Calculated properties

formula; symmetry; case; method; remark; result; expt.
Mg3Au2Zn; P4/mmm; -; PET-OMAD-S (machine-learned potential); -; volume 17.2 Å³/atom; -
AuAlTe2; P42/m; Al on Te's site; r²SCAN+rVV10 with HSE06 band edges; "further charges may be stable; From another starting structure this defect rearranged the whole cell, so a lower form exists, its energies are upper limits, and its levels may be wrong"; "transition level above valence band (+1/-1) 1.15 eV; transition level below conduction band (+1/-1) 1.27 eV; transition level above valence band (-1/-2) 2.13 eV; transition level below conduction band (-1/-2) 0.29 eV; transition level above valence band (-2/-3) 2.18 eV"; -
LiNbOsPb; F-43m; -; LDA; -; "lowest optical phonon at the zone centre (negative if imaginary) 151.4 cm⁻¹; birefringence (extraordinary less ordinary index) 0.000"; -
BaLa₂Ru; Pmmn; -; r2SCAN; -; formation energy -0.20 eV/atom; -
SrNbF₆; R3̄m; -; HSE06; -; sizes of the largest moments within atomic spheres (Nb) 0.50 μB; -
Ta₂CoB₂; Immm; -; r2SCAN; -; "reflectance (450 nm) 48 %; reflectance (550 nm) 48 %; reflectance (633 nm) 51 %; reflectance (650 nm) 52 %"; -
CoFeS₄; P2/m; -; r2SCAN; -; "site moments (Co) 1.09 μB; site moments (Fe) -0.08 μB"; -
Ba3AlHO4; Pnma; -; r2SCAN; -; "elastic constant (C11) 117 GPa; elastic constant (C12) 51.3 GPa; elastic constant (C13) 42.7 GPa; elastic constant (C22) 138 GPa; elastic constant (C23) 58.8 GPa; elastic constant (C33) 98.5 GPa"; -
MgTi₂Cr; P4/mmm; on the lattice of MgTi2Mo; HSE06; -; lowest optical phonon at the zone centre (negative if imaginary) 110.9 cm⁻¹; -
MgNi2P2; I4/mmm; -; r2SCAN; -; "plasma frequency 5.07 eV; rms Fermi velocity 5.63 ×10⁵ m/s; resistivity times mean free path 11.1 ×10⁻¹⁶ Ω m²; lowest plasma frequency 4.71 eV; highest plasma frequency 5.74 eV; resistivity times mean free path along best axis 8.64 ×10⁻¹⁶ Ω m²"; -
Ba2FeNbO6; Fm-3m; -; r²SCAN+U; -; "energy above hull 0.0 meV/atom; density 6.44 g/cm³"; -
CaGaAlS4; C2/c; Sn substituting for Ga, 1 in 6; r2SCAN; -; "lattice constant a 7.535 Å; lattice constant b 11.35 Å; lattice constant c 7.573 Å; mean distance from the doped site to its 4 nearest neighbours 2.569 Å; change in volume per atom 1.548 %"; -
Zr₂Cu₂GeSiSb₂; P4̄m2; -; PBEsol; -; "lowest optical phonon at the zone centre (negative if imaginary) 71.22 cm⁻¹; resistivity from phonons at 300 K (in the basal plane) 22.48 μΩ cm; resistivity from phonons at 300 K (along c) 89.82 μΩ cm; electron-phonon coupling constant λ 0.228; electrons' mean free path at 300 K 12.25 nm"; -
Li₃PaS₄; P2/c; -; r2SCAN; -; distance to the next valence band 0.00 eV; -
C8H24O12Si8; R-3; -; r²SCAN+rVV10; -; "highest phonon frequency 3136 cm-1; mean phonon frequency 1026 cm-1; Debye temperature of the mean phonon frequency 1968 K; widest phonon gap 1569 cm-1; zero point energy 190.8 meV/atom; isochoric specific heat at 298 K 1.10 J/(g K)"; -
RuPt₂Ni₂Al₅ (110) surface; P4mm; 6.4 Å film; HSE06; -; theoretical band gap 0.00 eV; -
FrHCl6; C2/m; -; r²SCAN+rVV10; -; "layer electron affinity 4.32 eV; layer thickness between outermost nuclei 7.06 Å; layer spacing in the crystal 7.95 Å; shortest contact between layers 3.06 Å"; -
TaRh₆Pt₅ (010) surface; Cmmm; 5.8 Å film; HSE06; doubtful: it includes the strain energy of another functional's geometry; surface energy 2.19 J/m2; -
BaCu₆As₂; P4/mmm; -; r2SCAN; -; bulk modulus 76 GPa; -
MgNbPtCu; F4̄3m; -; r2SCAN; -; "absorption of a small sphere in water (400 to 700 nm) 18 μm²/μm³; absorption of a small sphere in water (700 to 1350 nm) 2.9 μm²/μm³"; -
ScZr₉Al₂; P4/mmm; -; r2SCAN; -; "mean Bader basin volume (Sc) 13.3 Å³; mean Bader basin volume (Zr) 22.1 Å³; mean Bader basin volume (Al) 24.9 Å³"; -
Mg₃PdZn₂; P4/mmm; -; r2SCAN; -; "interband ε2 (0.5 eV) 60; interband ε2 (0.75 eV) 67; interband ε2 (1 eV) 63; interband ε2 (1.25 eV) 44; interband ε2 (1.5 eV) 39; interband ε2 (2 eV) 11"; -
V2MoAl; P42/mmc; -; r2SCAN; -; site moments (V) 0.32 μB; -
lithium borofluoride; P3₁21; -; r2SCAN; -; volume 12.2 Å³/atom; volume = 12.67 Å³/atom (200 K, diffraction)
SrSiF; R-3m; -; r2SCAN; -; "elastic constant (C11) 120 GPa; elastic constant (C12) 39.9 GPa; elastic constant (C13) 33.2 GPa; elastic constant (C33) 134 GPa; elastic constant (C44) 41.6 GPa; elastic constant (C14) -3.4 GPa"; -
Si₃P₄; P4̄3m; on the lattice of Si3As4; PBEsol; -; "Poisson's ratio (Hill average) 0.118; longitudinal speed of sound in a polycrystal 6.421 km/s; transverse speed of sound in a polycrystal 4.226 km/s; elastic Debye temperature 497.9 K"; -
LaRh₄Bi; F4̄3m; -; r2SCAN; -; "interband ε2 (3 eV) 13; interband ε2 (5 eV) 10"; -
Mn₂V₃Pt₂Ni₃; P4/mmm; -; v2-sregTM; -; "density of states within about 0.2 eV of the Fermi level 0.904 states/eV per atom; spin polarisation near the Fermi level -11.81 %; largest spin moment on one atom 3.374 μB"; -
La₁₂InSi₆; Im3̄; -; r2SCAN; -; "field gradient Vzz (La) 10.9 ×10²¹ V/m²; field gradient's asymmetry (La) 0.49; quadrupole coupling size (La) 54.5 MHz; highest NQR line (La) 11.4 MHz; field gradient Vzz (In) 0.00 ×10²¹ V/m²; field gradient Vzz (Si) -1.96 ×10²¹ V/m²"; -
Hg₂CdS₃; Cmc2₁; -; r²SCAN+rVV10 and r²SCAN; -; "electron Frohlich coupling 0.334; electron polaron binding 9.0 meV; electron polaron mass 0.060 m_e; hole Frohlich coupling 1.09; hole polaron binding 30 meV; mean longitudinal polar phonon 27 meV"; -
Fm3̄m Pb(110)/Pnna BiTaO₄(010); -; -; r²SCAN+rVV10; this method failed a lab check: work of separation; work of separation 0.554 J/m²; -
Au₃AgIn₅; I4̄m2; -; MS2; -; formation energy -0.23 eV/atom; -